Calculated properties

Within PBEsol, Ni is found to have a polycrystalline shear modulus G of 109 GPa, a polycrystalline Young's modulus E of 283 GPa, a Poisson's ratio of a randomly oriented polycrystal of 0.296, an elastic modulus C11 of 321 GPa, an elastic modulus C12 of 186 GPa and an elastic modulus C13 of 186 GPa. Measurements on it find a shear modulus of 77 GPa (annealed), a Young's modulus of 200 GPa (fcc), a Poisson's ratio of 0.31 (polycrystal, 295 K), a C11 of 261 GPa and a C12 of 150 GPa (fcc, single crystal).

the TiS2/single-layer GaS contact was studied in r2SCAN+rVV10, where its unrelaxed work of adhesion equals 0.236 J m⁻², its vertical separation dz at the interface equals 3.347 Å, its work function Φ of the contact equals 6.002 eV and its change in vacuum level upon adsorption of the 2D material equals -0.190 eV.

Within PBEsol, Cu3Ru (#187) (remark: doubtful) is found to have a mean Fermi velocity ⟨vF⟩ of 4.418 10⁵ m/s.

Al6MoNb (#123) was studied in r²SCAN, where its d(log moment)/d(log volume) equals 1.82 and its B equals 142 GPa.

RhThSb (#216) (300 K) was studied in r2SCAN+rVV10, where its upper cut-off frequency enclosing 50% of the integrated spectral thermal conductivity κ(ω) for 100 nm grains equals 74 cm-1 and its upper cut-off frequency enclosing 90% of the integrated spectral thermal conductivity κ(ω) for 100 nm grains equals 120 cm-1.

AlLaLi2O4 (#121) was studied in MACE-MPA-0 (machine-learned potential), where its enthalpy of formation equals -2.91 eV per atom.

Within r²SCAN, the (010) surface of Sr3Pd2Ag2Ge4 (Immm) (ending in Sr3Pd2Ag2Ge4 over Sr3Pd2Ag2Ge4) is found to have a workfunction of 3.57 eV.

Within r2SCAN shifted to the HSE06 gap, Sn2AgNa3O6 (#12) is found to have a refractive index along c* at a wavelength of 589 nm of 1.86, a refractive index at 589 nm for light polarized along b of 1.94 and an index of refraction for a-polarized light (589 nm) of 1.94.

Al3GaPSb3 (11-20) (#160) (10.6 Å thin film) was studied in HSE03+SOC, where its computed minimum direct energy gap equals 1.247 eV.

Within r²SCAN, a randomly substituted solid solution of GdAlxGa1−xO3 (x = 0.75) (#62) is found to have a ΔH_mix of 5.2 meV atom⁻¹, a regular-solution interaction parameter of 0.138 eV per shared site, a spin magnetisation per atom of 0.00 μB per atom, a crystal density of 7.62 g cm⁻³ and a V/V_Vegard − 1 of 0.1 %.

Within HSE06, Ca3As2 (10-11) (#164) (Ca-terminated, with As beneath, from the bulk band edges) is found to have a surface EA of 1.35 eV.

Within SCAN, C-site S (S_C) in Ti2Hf2CN3 (#123) (1 out of 4) is found to have a near-Fermi-level density of states (DOS, window half-width ≈ 0.4 eV) of 0.378 states/eV per atom.